DFT results

## LiS2 (P21/c)
HSE06 results
calculated band-gap energy: 2.7 eV

## CsZnCdBO3Cl2 (R3), at 0.5 GPa
HSE06 results
a-axis lattice constant: 5.141 Å
c-axis lattice parameter: 29.28 Å
mass per unit volume: 3.273 g cm⁻³
mean NN distance: 1.976 Å

## Pt₅Mo (Cmmm, No. 65)
MACE-MPA-0 (machine-learned potential) results
frequency of the lowest Γ-point optical mode (negative values denote imaginary frequencies): 90.52 cm^-1

## Al₂GaInBr₈ (P3̄m1, No. 164)
HSE06 results
calculated band-gap energy: 3.6 eV

## galenobismutite (Bi₂PbS₄)
HSEsol results
cell volume per atom: 24 Å3/atom
expt.: volume = 24.86 Å³/atom (diffraction)

## ZnSr₂SbO₆ (I4/m, No. 87)
r2SCAN results
(ρλ)_max (worst transport axis): 23.9 ×10⁻¹⁶ Ω m²
spin polarisation of the current: -100 %

## Mg₂Se₃O₈ (C2/c, No. 15), at a temperature of 300 K
r2SCAN results
κL: 1.7 W/m-K
κL (isotopically pure): 1.7 W/m-K
κ_lat (grain size 100 nm): 1.5 W/m-K
phonon thermal diffusivity Dph: 0.79 mm²/s
ρc_v: 2.14 MJ/(m³ K)
heat-capacity-weighted mean anharmonic linewidth relative to frequency (%): 4.6

## TcPbNa₂Cl₈ (P2/m, No. 10)
r2SCAN+rVV10 shifted to the HSE06 gap results
calculated excess of the optical onset over the energy gap: 0.05 eV
E_onset (direct absorption, α = 10/μm): 2.93 eV
α_dir(589 nm): 4.8 per μm
ideal solar conversion efficiency of a 0.5 micron thick PV cell without phonon-assisted absorption: 24.0 %

## Ga₃V₂Ta₃ (P6₃/mcm, No. 193)
r2SCAN results
cell volume per atom: 16 Å3/atom

## Sn₂Pd₆S (P6̄2m, No. 189)
r2SCAN results
reflectivity for light of wavelength 450 nm: 50 %
reflectivity for light of wavelength 550 nm: 56 %
reflectivity for light of wavelength 633 nm: 57 %
reflectivity for light of wavelength 650 nm: 59 %

## Zr3TiV2C6 (P3m1)
HSE06 results
calculated band-gap energy: 0.0 eV

## Zr3Ti2Ga3 (P63/mcm), dilute Nb solute
r2SCAN results
remark: it replaces Ti
enthalpy of dissolution per solute atom at saturation: 0.09 eV
volume difference relative to the pure host: 0.3 Å³ per solute atom

## RuTiFeO₆ (P3̄1c, No. 163)
r2SCAN+U results
n-type DOS effective mass: 3.8 m0
effective density of states at the conduction band edge at 300 K: 1.8e+20 cm⁻³
energy separation to the next conduction band of the same spin: 0.14 eV
energy separation to the opposite-spin conduction band minimum: 0.85 eV
mh: 2.7 m0
valence band DOS mass: 6.4 m0

## HfPdIn (P63/mmc)
WC results
remark: doubtful: it includes the strain energy of another functional's geometry
formation energy: -0.5 eV atom⁻¹

## Bi₅MnNd₃ (P6₃/mcm, No. 193)
r2SCAN+rVV10 results
ε2 at 3 eV excluding the intraband (Drude) term: 16
ε2 at 5 eV excluding the intraband (Drude) term: 7.9

## PuCuBaS₃ (Cmcm, No. 63)
r2SCAN shifted to the HSE06 gap results
calculated excess of the optical onset over the energy gap: 0.38 eV
E_onset (direct absorption, α = 10/μm): 1.91 eV
α_dir(589 nm): 8.3 per μm
ideal solar conversion efficiency of a 0.5 micron thick PV cell without phonon-assisted absorption: 23.0 %

## GaPd₄ (Fdd2, No. 43)
r2SCAN results
reflectivity for light of wavelength 450 nm: 58 %
reflectivity for light of wavelength 550 nm: 60 %
reflectivity for light of wavelength 633 nm: 62 %
reflectivity for light of wavelength 650 nm: 62 %

## Pt₃Co₂Fe₃ (Immm, No. 71)
r2SCAN results
n(Fe 3d) per atom summed over filled states: 6.6
barycentre of the filled part of the Fe 3d band referenced to the Fermi energy: -3.34 eV
n(Co 3d) per atom summed over filled states: 7.7
barycentre of the filled part of the Co 3d band referenced to the Fermi energy: -2.58 eV
n(Pt 5d) per atom summed over filled states: 9.0
barycentre of the filled part of the Pt 5d band referenced to the Fermi energy: -3.98 eV

## Sr5InAl8 (R-3m)
r2SCAN results
reflectivity for light of wavelength 450 nm: 59 %
reflectivity for light of wavelength 550 nm: 57 %
reflectivity for light of wavelength 633 nm: 53 %
reflectivity for light of wavelength 650 nm: 53 %

## AgInSeS (Cc), In vacancy, in the growth that favours it most
r2SCAN+rVV10 with HSE06 band edges results
remark: further charges may be stable
midgap formation energy: 2.45 eV

## CsNa4Au3F12 (Im-3)
r2SCAN results
F quadrupolar asymmetry parameter ηQ: 0.11

## NiMn₃P₂ (Pmc2₁, No. 26)
r2SCAN results
magnetic moment per atom: 0.8 Bohr magnetons per atom

## OsPa₂Si₂ (Immm, No. 71)
r2SCAN results
density of states at the Fermi energy including spin-orbit interaction: 0.93 per eV per atom

## LaCu3Zn (I4mm)
r2SCAN results
ε2 at 3 eV excluding the intraband (Drude) term: 9.8
ε2 at 5 eV excluding the intraband (Drude) term: 6.3

## RbPuI4 (C2/m)
r2SCAN+rVV10 shifted to the HSE06 gap results
calculated excess of the optical onset over the energy gap: 0.72 eV
E_onset (direct absorption, α = 10/μm): 4.91 eV
α_dir(589 nm): 0.00 per μm
ideal solar conversion efficiency of a 0.5 micron thick PV cell without phonon-assisted absorption: 2.8 %

## rock-salt samarium bismuthide
r2SCAN+rVV10 results
N_5d(EF) of Sm in states/(eV·Sm atom): 0.14
N_6s(EF) of Bi in states/(eV·Bi atom): 0.00
N_6p(EF) of Bi in states/(eV·Bi atom): 0.093

## Ti2Ru2Si (P-3m1)
r2SCAN results
formation energy: -0.8 eV atom⁻¹

## quartz (silica) (P3₂21, No. 154), Mg–Mg defect pair (Mg_{Si}–Mg_{Si})
HSE06 results
remark: Mg_Si–Mg_Si can rearrange into a lower defect
total magnetisation (charge state 0): 0 μ_B
total magnetisation (charge state -1): 1 μ_B
total magnetisation (charge state -2): 0 μ_B

## BeNiLa₂I (P6̄m2, No. 187)
r2SCAN+rVV10 results
real part of the dielectric constant at a wavelength of 633 nm: 2.1
ε″(633 nm): 12

## Y3VO5(OH)3 (P21/m), at 300 K
r2SCAN+U results
ρc_v: 2.63 MJ/(m³ K)

## Mn13Fe3 (Amm2)
r2SCAN results
magnetic moment per atom: 0.6 Bohr magnetons per atom

## C₂₄H₃₂O₅ (P1, No. 1)
r2SCAN+rVV10 shifted to the HSE06 gap results
E_onset (direct absorption, α = 1/μm): 4.60 eV
calculated excess of the optical onset over the energy gap: 0.01 eV
E_onset (direct absorption, α = 10/μm): 5.27 eV
α_dir(589 nm): 0.00 per μm
ideal solar conversion efficiency of a 0.5 micron thick PV cell without phonon-assisted absorption: 0.0 %